DFT results

According to r2SCAN+rVV10, C₂₀H₁₂Cl₄N₂O₂ (space group P-1, No. 2) has an n-type DOS effective mass of 3.0 m₀, a NC (300 K) of 1.3e+20 cm^-3, a gap to the next-higher conduction band of 0.25 eV, a hole mass of 5.8 m₀, a mh* (DOS) of 9.3 m₀ and a valence band effective density of states Nv at 300 K of 7.1e+20 cm^-3.
According to r2SCAN+rVV10 shifted to the HSE06 gap, C₇H₉ClO₃ (space group P2₁, No. 4) has a refractive index in the long-wavelength limit of 1.67, a clamped-ion dielectric permittivity ε(∞) of 2.80, a refractive index at 589 nm of 1.71, an optical birefringence (λ → ∞) of 0.126, a Δn(589 nm) of 0.145 and a reciprocal dispersive power of 28.
At the HSE06 level, Rb₂VO₈P₂ (space group Pnma, No. 62) shows a computed direct band gap of 4.45 eV.
According to r2SCAN, MoTiN₂ (space group P6₃/mmc, No. 194) has a mass density of 7.33 g/cm^3, an energy relative to competing phases of 201 meV/atom, an E_coh per atom of 6.01 eV/atom and a density of states at the Fermi level of 0.69 per eV per atom.
At the r2SCAN+U level, Co₂Ca₃O₅ (space group P-3m1, No. 164) shows a computed band gap Eg of 2.55 eV.
According to M06-2X, GaIn₃As₃P (space group Cm, No. 8) has a computed lowest direct bandgap of 3.331 eV and an optical transition energy (median) of 7.195 eV.
According to r2SCAN, Zn₂RuSc₃ (space group P4/mmm, No. 123) has a Sc 3d projected DOS at the Fermi level (states/eV per Sc atom) of 0.73, a Ru 4d projected DOS at the Fermi level (states/eV per Ru atom) of 0.23 and a Zn 3d projected DOS at the Fermi level (states/eV per Zn atom) of 0.016.
At the r2SCAN level, AuTaHf₂ (space group P4/mmm, No. 123) (remark: elastically unstable) shows a C11 of 149 GPa, a C12 of 181 GPa, a C13 of 143 GPa, a C33 of 125 GPa, a C44 of 82.7 GPa and a C66 of 51.5 GPa.
According to r2SCAN, SnZnBa₂ (space group P2₁/m, No. 11) has a C46 of -2.7 GPa.
At the r2SCAN+rVV10 level, Mg₂Ba₃Sb₄ (space group C2/m, No. 12) shows a bulk elastic modulus of 36 GPa.
At the r2SCAN+rVV10 level, UKBr₆ (space group Cc, No. 9) shows a net spin moment of 0.00 μB/atom.
At the r2SCAN level, In₅Rh (space group Pmma, No. 51) shows a volume of 22.7 Å^3/atom.
At the MACE-MPA-0 (machine-learned potential) level, InNi₂Ti₂ (space group P4/mbm, No. 127) shows a formation enthalpy of -0.41 eV/atom.
At the r2SCAN+U level, PuU₃Rb₂O₁₂ (space group R-3m, No. 166) shows a m(Pu) of 3.54 μ_B.
At the r2SCAN+rVV10 level, CsTlSnCl4 (space group I4mm) shows an average QTAIM atomic volume of Cs of 40.5 Å³, an average QTAIM atomic volume of Tl of 35.6 Å³, an average QTAIM atomic volume of Sn of 20.9 Å³ and an average QTAIM atomic volume of Cl of 34.8 Å³.
According to r2SCAN, Sr₆Ge (space group P-3m1, No. 164) has a mass density of 2.70 g/cm^3, an E_coh per atom of 2.23 eV/atom and a density of states at the Fermi level of 0.55 per eV per atom.
At the LAK level, A15 Nb3Sn (space group Pm-3n) shows a formation enthalpy of -0.21 eV/atom. Experimentally, NbSn0.3333 (alloy, Pm-3n) has a formation enthalpy of -21.59 kJ/mol (298 K, Knudsen effusion mass spectrometry at high temperature).
At the r2SCAN+U level, RbCr2SnO8 (space group C2/m) shows an EFG Vzz (Rb) of -5.17 ×10²¹ V/m², a rubidium electric field gradient (EFG) asymmetry parameter of 0.17, a magnitude of the Rb quadrupole coupling constant of 16.7 MHz, a highest ν_NQR(Rb) of 8.39 MHz, an EFG Vzz (Cr) of 4.77 ×10²¹ V/m² and a chromium electric field gradient (EFG) asymmetry parameter of 0.37.
At the r2SCAN with HSE06 band edges level, a Ni-on-Ag substitution in AgKO (space group I4/mmm, No. 139) shows an unpaired electron number in the q = +1 state of 2 and an unpaired electron number in the q = 0 state of 1.
At the r2SCAN level, GdLiCl₄ (space group I4₁/a, No. 88) shows an average on-site harmonic force constant for lithium of 38 N/m, an average on-site harmonic force constant for gadolinium of 125 N/m and an average on-site harmonic force constant for chlorine of 67 N/m.
At the r2SCAN+rVV10 with HSE06 band edges level, P21/m Bi2In4S9(001) on P4/nmm SnO(001) shows a VBO (Bi₂In₄S₉ relative to SnO) of -1.22 eV.
According to r2SCAN, SnZnLi₂Se₄ (space group Pc, No. 7) has a bulk elastic modulus of 35 GPa.
At the r2SCAN level, RbKCs₂O₄Cl₂ (space group Cm, No. 8) shows a mean nearest-neighbour (NN) distance of rubidium for a coordination number of 7 of 3.088 angstrom and a mean nearest-neighbour (NN) distance of potassium for a coordination number of 7 of 2.980 angstrom.
At the r2SCAN level, Na2LiUSe4 (space group Fmmm) shows a net spin moment of 0.00 μB/atom.